First-principles data

At the GGA-PBEsol level, Cd2BaP2 (P-3m1) shows a length of lattice vector a of 4.374 angstrom, a length of lattice vector c of 7.469 angstrom, a crystal density of 5.690 g/cm³ and a ⟨d_NN⟩ of 2.755 angstrom. When it is measured, a = 4.402 Å (powder, Guinier X-ray diffraction).
According to GGA-PBE, Au substituting for Ag in Ag (Fm-3m) (1 in 27) has a length of lattice vector a of 4.145 angstrom, a mean distance between the dopant and its 12 nearest neighbours of 2.933 angstrom and a relative variation of the volume per atom of -0.033 %.